DFT results

Compound, Space group, Case, expt., Theory, Remark, Result
GeTe, R-3m, -, "GeTe (R3m): density = 6.2 g/cm³, cohesive energy = 589 kJ/mol (heats of formation)", r2SCAN+rVV10, -, volumetric mass density 5.84 g/cc; cohesive energy 3.35 eV per atom; electronic DOS g(EF) 0.034 per eV per atom
triclinic TlC4F, "P1, No. 1", -, -, r2SCAN, -, volumetric mass density 5.09 g/cc; E_compound − E_competing phases 32 meV per atom; cohesive energy 6.17 eV per atom
tetragonal Ru3NaKAs3, "P4mm, No. 99", -, -, PBEsol, -, theoretical VBM–CBM gap 0.00 eV
hexagonal ScLiCl2, "P6_3/mmc, No. 194", -, -, HSE06, -, theoretical Eg^dir 1.44 eV
rhombohedral ordered In0.4Ga0.2Al0.4P, "R3m, No. 160", uniaxial [1-100] strain of +1.2%, -, GFN1-xTB (tight binding), -, strain energy 0.888 meV per atom; applied uniaxial stress (σ > 0 for tension) 1.032 GPa
TiSi2C3, I-4m2, -, -, PBE, doubtful: it includes the strain energy of another functional's geometry, formation energy from the elements -0.12 eV per atom
B2 MgY, Pm-3m, -, -, PBEsol, -, room-temperature resistivity 47.3 uOhm cm
KLi2As, Pmmn, "gap: HSE06, wavelength: 589, thickness: 500", -, PBE, -, theoretical Kane energy EP of the lowest direct interband transition 0.81 eV
alpha-germanium monosulfide, -, "2D sheet, 3 ML", "GeS (orthorhombic (GeS-type, Pnma)): surface ionisation energy = 5.7 eV (photoemission)", LDA, -, surface ionisation energy 5.01 eV
TaNbC, P3m1, -, -, PBEsol, -, V/N 13.7 Å3/atom
rhombohedral InBi3S6, "R3m, No. 160", -, -, r2SCAN+rVV10, -, me* 0.26 m_0
trigonal Zn2CaAs2, "P-3m1, No. 164", pressure: 2 GPa, -, r2SCAN, -, theoretical VBM–CBM gap 0.95 eV
Bi4Ni5S4, Fmm2, -, -, r2SCAN+rVV10, -, theoretical VBM–CBM gap 0.00 eV
rhombohedral CuMg3Li3, "R3m, No. 160", -, -, r2SCAN, -, formation energy from the elements -0.02 eV per atom
chalcopyrite lithium indium diselenide, "I-42d, No. 122", -, "LiInSe2 (Pna21): band gap = 2.8 eV (295 K, optical absorption)", HSE06, -, theoretical VBM–CBM gap 2.61 eV
tetragonal cadmium manganite, "I4_1/amd, No. 141", -, -, r2SCAN+rVV10, -, net magnetization 0.00 μB/atom
fcc Ir, Fm-3m, -1.5% biaxial strain in the (001) plane, "unstrained Ir (Fm-3m): band gap = 0 eV (a metal, no gap)", optB88-vdW, -, theoretical VBM–CBM gap 0.00 eV
tetragonal Rh2SrGe2, "I4/mmm, No. 139", -, -, "phonons alone in PBEsol, at 300 K", -, electron mean free path at 300 K 14.3 nm
cubic zirconium diselenide, "Fd-3m, No. 227", -, "ZrSe2 (P-3m1): cohesive energy = 5.09 eV per atom (heats of formation); ZrSe2 (hexagonal, P-3m1): density = 5.48 g/cm³", r2SCAN+rVV10, -, volumetric mass density 5.30 g/cc; cohesive energy 5.35 eV per atom
CaF2-type uranium dinitride, -, -, -, time-dependent LDA, -, main peak position of the TDDFT energy-loss function 36.0 eV
monoclinic cadmium hydroxide, "Cm, No. 8", -, "Cd(OH)2 (P-3m1): band gap = 4.45 eV (nanostructure, 40 nm, optical absorption)", HSE06, -, theoretical VBM–CBM gap 3.45 eV
YFe2Ge2, I4/mmm, no spin, -, r2SCAN, -, volumetric mass density 7.27 g/cc; cohesive energy 4.51 eV per atom; electronic DOS g(EF) 0.793 per eV per atom
hexagonal lanthanum oxide, "P6/mmm, No. 191", P-62m before relaxation, "La2O3 (C-form, Ia-3): optical gap = 5.6 eV (film, onset of strong absorption, UV absorption edge)", HSE06@PBE, -, theoretical smallest direct gap 3.532 eV
Zr3SnH, Pm-3m, -, -, PBE, -, formation energy from the elements -0.45 eV per atom